1. La3GaO [Pm-3m]: DFT-r2SCAN net magnetization 0.00 μB per atom
2. Ra2SrCa [F-43m]: PBEsol with the coupling to phonons electronic specific heat coefficient γ 17.08 mJ/(mol K²)
3. ThRu2P2 [P-3m1]: PBEsol, Reuss's bound at 300 K PBEsol Reuss bulk modulus KR at 300 K 177.3 GPa
4. calcium titanate (CaTiO3) [R-3]: DFT-r2SCAN ρ_calc 3.73 g/cm^3, decomposition energy ΔEd (compound minus competing phases) 49 meV per atom, cohesive energy Ec 6.46 eV per atom [measured: CaTiO3 (Pnma): density 3.98 g/cm³ (298 K)]
5. yttrium diselenide (YSe2) [P2_1/c]: DFT-r2SCAN modulus of rigidity (G) 42 GPa, Young's modulus E 106 GPa
6. MgGa2 [P63/mmc]: DFT-PBE net magnetization 0.00 μB per atom
7. CaAl [Pm-3m]: r²SCAN, from the optical spectrum plasma frequency of the conduction electrons 5.98 eV
8. W2PdB2 [Immm], on the lattice of W2CoB2: DFT-PBEsol near-Fermi-level density of states (DOS, window half-width ≈ 0.2 eV) 0.301 states/eV per atom, directionally averaged bare plasma frequency 4.314 eV, direction-averaged ρλ 13.99 10⁻¹⁶ Ω m²
9. Ba11Gd4O17 [P-1]: DFT-r2SCAN formation energy -2.99 eV per atom
10. TiCoNi2Al2 [P3m1]: DFT-PBEsol near-Fermi-level density of states (DOS, window half-width ≈ 0.2 eV) 0.780 states/eV per atom
11. LiFeN [Pmn2_1]: DFT-r2SCAN ρ_calc 3.99 g/cm^3, decomposition energy ΔEd (compound minus competing phases) -7 meV per atom, cohesive energy Ec 4.10 eV per atom
12. 3C-silicon carbide, uniaxial strain ε = -2% along [001]: PET-OMAD-S (machine-learned potential) atomic volume 10.3 A^3/atom [measured: unstrained SiC (F-43m): volume 10.35 Å³/atom (diffraction)]
13. CdTeMoO6 [P-42_1m], 2D form, N = 2 layers: PET-OMat-S+D3(BJ) (machine-learned potential) cleavage energy Ecl 0.54 J/m2
14. Sr dopant in Al4Ga26In6N36: VASP (PBE+U) trap energy ET − EV 0.8586 eV, energy barrier for hole capture 0.0852 eV, log10 of the capture coefficient for holes -7.38 cm³/s, Cn,rad 0.0500 10⁻¹³ cm³/s
15. Cr3Si-type trimolybdenum silicide: DFT-PBE atomic volume 14.8 A^3/atom [measured: volume 14.61 Å³/atom (diffraction)]
16. NdMg5PdPt2 [Amm2]: DFT-r2SCAN formation energy -0.70 eV per atom
17. AlBN2 [P-4m2], +1.5% shear strain between [001] and [100]: DFT-r2SCAN electron band mass 0.42 m_0
18. AgLiTcCl6 [R3]: rVV10 computed E_gap 0.00 eV
19. TaSiB2 [R-3m], at the lattice parameters of TaSiC2: DFT-PBEsol lowest ω_opt(Γ) (< 0 if imaginary) 169.2 cm-1
20. titanium monohydride (TiH) [Cccm]: DFT-PBEsol formation energy -0.42 eV per atom
21. Cs5GdSe4 [Pmmn]: DFT-PBE net magnetization 0.70 μB per atom
22. ThMnSiN [P4/nmm]: r²SCAN+rVV10 formation energy -1.06 eV per atom
23. Li4Ca3Si2N6 [C2/m]: DFT-HSE06 computed E_gap 3.52 eV
24. rock-salt YS [Fm-3m]: DFT-PBE elastic tensor component C44 23.58 GPa, Poisson's ratio (Hill) 0.296, polycrystalline longitudinal sound velocity 5.695 km/s, vt (polycrystal) 3.063 km/s, elastic-constant Debye temperature TD 368.5 K [measured: C44 30 GPa, Poisson's ratio 0.284 (NaCl type, polycrystal), longitudinal speed of sound 5.794 km/s (single crystal, isotropic average of ultrasonic single-crystal elastic constants), transverse speed of sound 3.181 km/s (NaCl type, polycrystal), Debye temperature 387 K (NaCl structure, from elastic constants, from measured elastic constants)]
25. TaNiOs2 [Pnma]: DFT-r2SCAN ρ_calc 18.38 g/cm^3, cohesive energy Ec 7.45 eV per atom, total density of states (TDOS) at EF 0.63 per eV per atom
26. BaMnSn [P4/nmm]: r²SCAN+rVV10 atomic volume 30.6 A^3/atom
27. CsBaBr3 [R3c]: r²SCAN+rVV10 atomic volume 45.4 A^3/atom
28. 2H-copper indium oxide, at a pressure of 4 GPa: DFT-HSE06 computed smallest direct gap 2.783 eV
29. K8LaCo [P-3m1]: DFT-r2SCAN formation energy 0.05 eV per atom
30. LuCuSe2 [P3m1]: DFT-r2SCAN (remark: the crystal is unstable) reaction energy ΔE_rxn for decomposition releasing Se(s) 0.35 eV per Se atom
31. Tl6TeS2 [P31m]: r²SCAN+rVV10 formation energy -0.39 eV per atom
32. KScO2 [R-3m], gap: G0W0: the Bethe-Salpeter equation (on r²SCAN's bands) BSE binding energy of the lowest singlet exciton 0.917 eV, energy of the first bright exciton relative to the lowest singlet exciton 0.000 meV, energy spacing from the lowest singlet exciton (S1) to the first nondark one 0.000 meV, total oscillator strength per unit volume of the lowest-energy bright exciton 1.73 per nm³, oscillator strength of the first bright exciton along its strongest polarization direction 2.6 per nm³, exciton singlet–triplet splitting 176.5 meV